Simulation summary

At the DFT (r2SCAN) level, Y$_{4}$Zn$_{3}$Sn [R$\bar{3}$m] shows an energy above hull (E$_{hull}$) of 71 meV atom⁻¹, an atomization energy per atom of 3.51 eV/atom, a density of states at the Fermi level of 0.63 per eV per atom, an unrenormalized Sommerfeld coefficient γ$_{0}$ of 11.84 mJ/(mol K²), a density ρ of 5.88 g/cm³ and a ΔH$_{f}$ (incl. SOC) of -0.492 eV/atom.

At the DFT (r2SCAN) level, CaMoB3 [P21/m] shows an energy above hull (E$_{hull}$) of 4 meV atom⁻¹, an atomization energy per atom of 5.70 eV/atom, a density of states at the Fermi level of 0.24 per eV per atom, an unrenormalized Sommerfeld coefficient γ$_{0}$ of 2.85 mJ/(mol K²) and a density ρ of 4.86 g/cm³.

At the DFT (r2SCAN) level, PdCrTiO$_{6}$ [P4$_{2}$nm] shows a phonon entropy S$_{ph}$(50 K) of 5.4 J/(mol K), a phonon entropy S$_{ph}$(100 K) of 26.1 J/(mol K), a phonon entropy S$_{ph}$(200 K) of 85.5 J/(mol K), a phonon entropy S$_{ph}$(298 K) of 143.1 J/(mol K), a phonon entropy S$_{ph}$(600 K) of 274.5 J/(mol K) and a phonon entropy S$_{ph}$(1000 K) of 382.5 J/(mol K).

At the a learned potential, harmonic, at constant volume, without any electrons' part, on a structure that the potential relaxed and DFT didn't level, TiCu$_{5}$ [P$\bar{6}$2m] (element: Ti) shows a harmonic heat capacity at 298 K by a learned potential of 140.4 J/(mol K).

At the DFT (r2SCAN) level, Ta2NbV [P4/mmm] shows an energy above hull (E$_{hull}$) of 63 meV atom⁻¹, an atomization energy per atom of 6.75 eV/atom, a density of states at the Fermi level of 1.23 per eV per atom, an unrenormalized Sommerfeld coefficient γ$_{0}$ of 11.56 mJ/(mol K²), a density ρ of 12.27 g/cm³ and a ΔH$_{f}$ (incl. SOC) of 0.002 eV/atom.

According to DFT (r2SCAN), Sc$_{4}$NiPd$_{3}$ [P4/mmm] has an energy above hull (E$_{hull}$) of 4 meV atom⁻¹, an atomization energy per atom of 4.93 eV/atom, a density of states at the Fermi level of 0.62 per eV per atom, an unrenormalized Sommerfeld coefficient γ$_{0}$ of 11.60 mJ/(mol K²) and a density ρ of 6.69 g/cm³.

At the DFT (r2SCAN) level, CeIr$_{2}$B$_{2}$ [Fddd] shows an energy above hull (E$_{hull}$) of 0.0 meV atom⁻¹, an atomization energy per atom of 6.95 eV/atom, a density of states at the Fermi level of 0.53 per eV per atom, an unrenormalized Sommerfeld coefficient γ$_{0}$ of 6.25 mJ/(mol K²), a density ρ of 12.05 g/cm³ and a ΔH$_{f}$ (incl. SOC) of -0.816 eV/atom. When CeIr2B2 (Fddd) is measured, the Sommerfeld coefficient is 73 mJ/(mol K²) (in the ferromagnetic state, from 0.4 to 4.5 K, from the specific heat, on a polycrystal).

At the PBEsol+DMFT level, Co$_{6}$Ag [C2/m] shows an electronic specific heat coefficient C$_{el}$/T of 137.97 mJ/(mol K²).